formula; space group; case; expt.; method; result
Sc2MgIr4In; P4/mmm, No. 123; -; -; r²SCAN; ρλ figure of merit along the worst transport axis 13.8 ×10⁻¹⁶ Ω m²
ScHfIr2; P4/mmm, No. 123; Fe dopant on an Ir site, 1 in 16; -; HSEsol; DOS within ~0.4 eV of EF 0.261 states/eV per atom
Ag2AuAlF6; C2/m, No. 12; -; -; r²SCAN shifted to the HSE06 gap; "direct absorption edge (α = 1 μm⁻¹) 3.24 eV; calculated optical absorption onset relative to Eg 0.22 eV; direct absorption edge (α = 10 μm⁻¹) 3.70 eV; direct absorption coefficient at 589 nm 0.00 per μm; η_max of an ideal 0.5 μm thick solar cell (direct transitions only) 2.5 %"
LaTiO3; R-3c; -; LaTiO3 (Pm-3m): volume 12.05 Å³/atom (diffraction); r²SCAN+U; volume 12.5 Å³ per atom